Shear modulus: calculated and measured

### α-cristobalite SiO2 (P43212)
| source | value | notes |
|---|---|---|
| lab | 39.1 GPa | α-cristobalite, 298 K, Voigt-Reuss-Hill average |
| PBEsol | 39.78 GPa | calculated |
| PET-OMAD-S (machine-learned potential) | 37.49 GPa | calculated |

### filled skutterudite LaFe4Sb12
| source | value | notes |
|---|---|---|
| lab | 57 GPa | skutterudite, 298 K, 99% dense |
| LDA | 64.1 GPa | calculated |
| r2SCAN | 63 GPa | calculated |
| PBE | 57.1 GPa | calculated |

### magnetite (Fe3O4) (Fd-3m)
| source | value | notes |
|---|---|---|
| lab | 60.3 GPa | magnetite, inverse spinel, single crystal, VRH average from single-crystal constants, GHz ultrasonic interferometry |
| PBE | 54.6 GPa | calculated |
| LDA | 53.9 GPa | calculated |
| PBEsol | 56 GPa | calculated |

### MgCu2 (Fd-3m)
| source | value | notes |
|---|---|---|
| lab | 36 GPa | Voigt average from measured stiffnesses |
| r2SCAN+rVV10 | 42 GPa | calculated |
| PBEsol | 37 GPa | calculated |
| r2SCAN | 33 GPa | calculated |

### alpha-KNO3 (Pnma)
| source | value | notes |
|---|---|---|
| lab | 7.17 GPa | - |
| r2SCAN+rVV10 | 10 GPa | calculated |
| r2SCAN | 9 GPa | calculated |

### AlB2-type HfB2
| source | value | notes |
|---|---|---|
| lab | 223 GPa | ceramic |
| lab | 228 GPa | - |
| PBEsol | 256.7 GPa | calculated |
| HSE06 | 263 GPa | calculated |
| PBE0 | 269 GPa | calculated |

### cubic perovskite CsCaF3 (Pm-3m)
| source | value | notes |
|---|---|---|
| lab | 30.6 GPa | Voigt average of measured elastic constants |
| PBE | 26.7 GPa | calculated |
| LDA | 33.84 GPa | calculated |
| r2SCAN | 31 GPa | calculated |

### perovskite KCoF3
| source | value | notes |
|---|---|---|
| lab | 36.92 GPa | perovskite, 298 K, Hill average of measured single-crystal constants, ultrasonic pulse |
| lab | 36.9 GPa | VRH average of elastic constants of Rousseau et al. |
| r2SCAN+U | 39.5 GPa | calculated |
| PBE+U | 33.2 GPa | calculated |
| LDA | 40 GPa | calculated |

### Li (Im-3m)
| source | value | notes |
|---|---|---|
| lab | 4.3 GPa | bcc |
| lab | 4.2 GPa | β (bcc, A2) |
| PBEsol | 4.18 GPa | calculated |
| LDA | 4.25 GPa | calculated |
| r2SCAN | 4.31 GPa | calculated |

### ceria (CeO2) (Fm-3m)
| source | value | notes |
|---|---|---|
| lab | 82.7 GPa | cubic fluorite, ceramic, ultrasonic shear sound speed and XRD density |
| LDA | 87.27 GPa | calculated |
| HSE06 | 82.7 GPa | calculated |
| PBE0 | 82.8 GPa | calculated |

### UB2 (P6/mmm)
| source | value | notes |
|---|---|---|
| lab | 145.5 GPa | polycrystal, resonant ultrasound |
| lab | 130 GPa | - |
| PBEsol | 230 GPa | calculated |
| r2SCAN | 214 GPa | calculated |

### Ni3Sn4 (C2/m)
| source | value | notes |
|---|---|---|
| lab | 50 GPa | 293 K, from Young's modulus and Poisson's ratio measured in compression |
| lab | 45 GPa | - |
| PBE | 47.7 GPa | calculated |
| PBE0 | 55.4 GPa | calculated |
| HSE06 | 55 GPa | calculated |